Laboratory data

compound	unit cell volume (measured) [Å³]
HgF2 (fluorite type, Fm-3m, Z = 4)	170
Ni3TeO6 (trigonal (rhombohedral lattice), corundum-related, R3, hexagonal axes, Z = 3, 300 K, hexagonal setting, X-ray diffraction)	310.7
FeNi2BO5 (Pbam, Z = 4, diffraction)	337.7
AuSeBr (Pnma, 24 atoms per cell, diffraction)	610.5
Cu3Mo2O9 (orthorhombic (average structure), Pnma, Z = 4, 290 K, X-ray powder diffraction)	774.4
RbCoF3 (Pm-3m, Z = 1)	70.44
Co2SiO4 (spinel, Fd-3m, Z = 8)	538.8
LiV2O4 (normal cubic spinel, Fd-3m, 56 atoms per cell, single crystal, 293 K, single-crystal X-ray diffraction)	560